EuSb2F12 in C2 by r2SCAN+rVV10 → net magnetization 0.5 μ_B/atom
FeRhCoSi in No. 216 by LDA → net magnetization 1.1 μ_B/atom
Fe8Co in No. 139, (100) facet, 8.4 Å thick film by r2SCAN → net magnetization 2.8 μ_B/atom
Gd3UO7 in P-1 by r2SCAN+U → net magnetization 0.7 μ_B/atom
LaCo2 in No. 227, AFM, alternating (001) planes by r2SCAN (remark: doubtful) → net magnetization 0.0 μ_B/atom
Sc6Co5Ga in No. 71 by r2SCAN → net magnetization 0.2 μ_B/atom
FeCl2 in No. 12 by r2SCAN+U+rVV10 → net magnetization 0.0 μ_B/atom [expt.: FeCl2 (R-3m): saturation moment per atom = 1.467 μB (single crystal, in a saturating field, 4.2 K, saturation magnetisation above the metamagnetic transition)]
Co2(SO4)3 in No. 167 by r2SCAN+U → net magnetization 0.0 μ_B/atom